When Sc2MgFe (P4/mmm) is calculated with r2SCAN + spin-orbit coupling, the Sc orbital moment for magnetization along the c axis is -0.002 Bohr magnetons and the mL(Sc) with spins along the a direction is -0.003 Bohr magnetons.
We ran r2SCAN+rVV10 on Ba2Rh2Zn (R-3m, rhombohedral) and found that its formation energy per atom is -0.29 eV atom⁻¹.
When YNbSn (P4/nmm, tetragonal) is calculated with r2SCAN meta-GGA, the N(EF) with SOC is 0.40 per eV per atom.
When AlBP2 (P3m1, trigonal) (at 1.5 GPa) is calculated with HSE12, the cell volume per atom is 15.5 A^3/atom.
We ran PET-OMAD-S (machine-learned potential) on RbLi2PBr6 (R-3, rhombohedral) and found that its Hill-averaged shear modulus GH is 7.37 GPa, its Young's modulus E in the Hill approximation is 18.72 GPa, its elastic modulus C11 is 32.37 GPa, its elastic modulus C12 is 9.72 GPa, its elastic modulus C13 is 5.79 GPa and its elastic modulus C33 is 19.79 GPa.
We ran r2SCAN meta-GGA on sodalite-type Ca4Al6O12Te and found that its vib. free energy (50 K) is 77 meV/atom, its vib. free energy (100 K) is 75 meV/atom, its vib. free energy (200 K) is 65 meV/atom, its vib. free energy (298 K) is 48 meV/atom, its vib. free energy (600 K) is -36 meV/atom and its vib. free energy (1000 K) is -201 meV/atom.
When amorphous In40Sn31Si29 oxide is calculated with r2SCAN with HSE06's shift (remark: a learned potential made the glass), the calculated E_Tauc is 2.995 eV and the refractive index at 633 nm is 1.903.
We ran r2SCAN + spin-orbit coupling on HgP2 (P63/mmc, hexagonal) (remark: The undoped crystal's own electrons and holes change the coefficient by 10 μV/K or more up to 10¹⁹ per cm³ at 600 K and up to 10²⁰ at 900 K, and the second set's often at heavier doping and lower temperature too. Those values, of which some even have their sign reversed, hang on the gap, and on giving electrons and holes the same relaxation time. r2SCAN usually makes a gap too narrow. HSE06 gives these bands a gap of 0.27 eV) and found that its Seebeck coefficient S (undoped, DOS scattering, 300 K) is 420 uV/K, its Seebeck coefficient S (undoped, DOS scattering, 600 K) is 192 uV/K and its Seebeck coefficient S (undoped, DOS scattering, 900 K) is 74 uV/K.
When RbCrS2 (R3m, rhombohedral) (biaxially strained by +2% in the (10-10) plane) is calculated with DFT (PBEsol) (remark: without LO-TO splitting), the highest optical phonon frequency at Γ is 310 1/cm.
We ran r2SCAN meta-GGA on CaLaNi2Ge4 (Amm2, orthorhombic) and found that its interband ε2 at 0.5 eV is 49, its interband ε2 at 0.75 eV is 35, its interband ε2 at 1 eV is 24, its interband ε2 at 1.25 eV is 17, its interband ε2 at 1.5 eV is 14 and its interband ε2 at 2 eV is 13.
When KMgBN2 (I-4m2, tetragonal) is calculated with DFT (PBEsol) (remark: without LO-TO splitting), the highest optical phonon frequency at Γ is 1668 1/cm.
When HfP2Se6 (R3, rhombohedral) (calculated at 600 K) is calculated with r2SCAN+rVV10, the cubic-to-harmonic force ratio in percent at classical thermal displacements is 24, the percentage share of four-phonon interactions in the scattering of heat-conducting phonons is 13 and the percentage contribution of tunneling to thermal conductivity is 7.
When Li2Sc2ZrSe6 (C2/m, monoclinic) is calculated with r2SCAN meta-GGA, the formation energy per atom is -1.75 eV atom⁻¹.
We ran r2SCAN meta-GGA on BaMgAu2Si2 (P-3m1, trigonal) and found that its formation energy per atom is -0.52 eV atom⁻¹.
We ran r2SCAN+U on CeZrF7 (P21, monoclinic) and found that its elastic constant C46 is 2.5 GPa.
We ran DFT (PBEsol) on AlVPd2 (P4/mmm) and found that its orientationally averaged ρλ figure of merit is 7.998 10⁻¹⁶ Ω m², its basal-plane ρλ is 7.492 10⁻¹⁶ Ω m², its out-of-plane (c-axis) ρλ product is 9.247 10⁻¹⁶ Ω m², its Poisson's ratio (Voigt–Reuss–Hill average) is 0.317, its vL (polycrystal) is 5.883 km/s and its S-wave velocity of the polycrystalline material is 3.042 km/s.
We ran r2SCAN meta-GGA on Ca2(O2)F5 (Cmmm, orthorhombic) and found that its cell volume per atom is 15.5 A^3/atom.
We ran DFT (PBEsol) on Ti2Pt2GePb (R3m) and found that its θD^el is 277.2 K.
When Na2PuCdSb2 (Pmc21, orthorhombic) is calculated with r2SCAN+rVV10, the calculated Eg^SOC is 0.00 eV.
When Pd2SnTe (P-6m2, hexagonal) is calculated with r2SCAN meta-GGA, the shear modulus of elasticity is 32.3 GPa, the E is 88.0 GPa, the lateral contraction ratio ν is 0.36, the calculated density is 9.11 g/cc, the bulk modulus B is 107 GPa and the elastic anisotropy index Aᵁ is 0.62.
When the Hf2Pt2InSb (001) surface (I-42d, tetragonal) (top layer 2 Pt, then Hf2InSb, from the bulk band edges) is calculated with HSE06 hybrid DFT, the conduction band minimum below the vacuum level is 3.77 eV.
We ran r2SCAN+U on InVF6 (P-31c) and found that its paramagnetic Curie–Weiss temperature is -0.42 K.
When Ca6ZrO8 (Fm-3m, cubic) is calculated with r2SCAN meta-GGA, the E_hull is 16 meV/atom, the cohesive energy (E_coh) is 6.06 eV atom⁻¹ and the calculated density is 3.51 g/cc.
We ran r2SCAN meta-GGA on Hf3PbO (Cmcm) and found that its calculated density is 13.96 g/cc, its energy relative to competing phases is 201 meV/atom, its cohesive energy (E_coh) is 6.02 eV atom⁻¹ and its DOS at the Fermi level is 0.51 per eV per atom.
We ran HSE06 hybrid DFT on CaCoRuO6 (P312) and found that its optical dielectric constant is 8.06, its RI is 2.84, its linear birefringence is 1.058, its normal-incidence reflectivity from ε∞ is 0.230 and its αe is 17.9 Å³ per formula unit.
When the point defect K_{Ba} in BaMgO2 (P4/nmm, tetragonal) is calculated with r2SCAN with HSE06 band edges (remark: further charges may be stable), the (0/−1) charge transition level above the VBM is 0.90 eV and the (0/−1) charge transition level below the CBM is 3.28 eV.
We ran HSE06 hybrid DFT on CuO (I4/m) and found that its maximum magnitude of the atomic-sphere moment μ(Cu) is 0.71 Bohr magnetons and its maximum magnitude of the atomic-sphere moment μ(O) is 0.13 Bohr magnetons. Experimentally, CuO (C2/c) has an ordered moment of 0.64 μB (for Cu).
We ran r2SCAN meta-GGA on BaCO3 (R3m, rhombohedral) and found that its E_hull is 21 meV/atom, its cohesive energy (E_coh) is 6.06 eV atom⁻¹ and its calculated density is 4.38 g/cc. In experiments on BaCO3 (witherite, Pnma), the density is 4.29 g/cm³.
We ran DFT-LDA on NbIrCo (P63/mmc, hexagonal) (under uniaxial strain of +3.6% in the [11-20] direction) and found that its cell volume per atom is 13.7 A^3/atom.
When Zn2GeO3 (C2/c, monoclinic) is calculated with r2SCAN meta-GGA, the calculated density is 5.11 g/cc, the energy relative to competing phases is 54 meV/atom and the cohesive energy (E_coh) is 4.07 eV atom⁻¹.
When an Al_{Si}-H_{i} pair in beta-Si3N4 (P63/m, hexagonal) is calculated with PBE0, the (0/−2) charge transition level above the VBM is 4.40 eV.
When ordered Ge0.0625Si0.9375 (P1, triclinic) is calculated with r2SCAN meta-GGA, the elastic constant C45 is 4.1 GPa, the elastic constant C46 is 5.2 GPa and the elastic constant C56 is -5.0 GPa.